{"formula": "Cu5Si2Te7", "sg": "C2", "xc": "r²SCAN+rVV10", "electric field gradient Vzz at Si [×10²¹ V/m²]": 1.83, "asymmetry parameter η of the Si EFG tensor": 0.10}
{"formula": "wolframite-type MnMoO4", "measured": "MnMoO4 (C2/m): highest zone-centre phonon = 944 cm⁻¹ (powder, Raman spectroscopy)", "xc": "r²SCAN+U", "remark": "without LO-TO splitting", "ω_max(Γ) [cm-1]": 831}
{"formula": "Cs2NiF6", "sg": "Fm-3m", "case": "electrons", "xc": "HSE06 with spin–orbit coupling", "remark": "The electrons are so heavy that they may hop rather than move in bands, which the calculation assumes", "maximum power factor divided by relaxation time at room temperature [×10¹⁰ W/(m K² s)]": 10, "maximum power factor divided by relaxation time at 600 K [×10¹⁰ W/(m K² s)]": 8.6, "maximum power factor divided by relaxation time at 900 K [×10¹⁰ W/(m K² s)]": 6.5}
{"formula": "Nb5Ni4P4", "sg": "I4/m", "xc": "r2SCAN meta-GGA", "imaginary part of the interband dielectric function at 3 eV": 18, "imaginary part of the interband dielectric function at 5 eV": 11}
{"formula": "La3Mg7Ga4", "sg": "C2/m", "xc": "r2SCAN meta-GGA", "bulk modulus K [GPa]": 51}
{"formula": "NbSi3CGe3", "sg": "Amm2", "xc": "PET-OMAD-S (machine-learned potential)", "lowest ω_opt(Γ) (< 0 if imaginary) [cm-1]": -72.13}
{"formula": "Al2Sn(BO3)2F2", "sg": "I41/amd", "xc": "r2SCAN meta-GGA", "static k value": 5.5}
{"formula": "TaNb2Ir3", "sg": "P4/mmm", "xc": "r2SCAN meta-GGA", "colour parameter L*": 79, "redness (a*)": -3, "b*": -5, "C* value in CIELAB color space": 5}